First-principles data

Within r2SCAN+rVV10, C5H7BrO2Pd (P-1) is found to have a bulk modulus of 13 GPa. Pt₃V₂Se₈ (Pbam) was studied in DFT (r2SCAN), where its bulk modulus equals 34 GPa. Ca₃InN₃ (Cmcm) was studied in DFT (r2SCAN), where its bulk modulus equals 79 GPa. FeCo₃Ni₃B₃ (P6₃mc) was studied in DFT (PBEsol), where its bulk modulus equals 257 GPa. Lu₂Zr₂S₇ (Fd-3m) (at the lattice parameters of La₂Zr₂S₇) was studied in DFT (PBEsol), where its bulk modulus equals 61 GPa. Within DFT (r2SCAN), nickel monoaluminide (NiAl) (C2/m) is found to have a bulk modulus of 169 GPa. Experimentally, NiAl (Pm-3m) has a bulk modulus of 158 GPa. Ca3B2S6 (C2/c) was studied in DFT (r2SCAN), where its bulk modulus equals 45 GPa. Y₂SnSe₄ (Fd-3m) was studied in r2SCAN+rVV10, where its bulk modulus equals 51 GPa. La₃Pt₄Ga₂ (C2/m) was studied in DFT (r2SCAN), where its bulk modulus equals 95 GPa. InAsSe₃ (C2/m) was studied in r2SCAN+rVV10, where its bulk modulus equals 20 GPa. MgNi₂O₄ (Cmcm) was studied in r2SCAN+U, where its bulk modulus equals 191 GPa. Within DFT (r2SCAN), ordered Sr₀.₅Ca₀.₅AuAs (P6₃/mmc) is found to have a bulk modulus of 65 GPa. Within DFT (r2SCAN), ordered AgZnAl₀.₅Ga₀.₅Se₃ (P1) is found to have a bulk modulus of 60 GPa. ordered Mg₀.₅Zn₀.₅Se (P3m1) was studied in PET-OMAD-S (machine-learned potential), where its bulk modulus equals 53 GPa. BiF3 (Pnma) was studied in DFT (r2SCAN), where its bulk modulus equals 67 GPa. Ba₂O(SeO₄) (C2/m) was studied in DFT (r2SCAN), where its bulk modulus equals 33 GPa.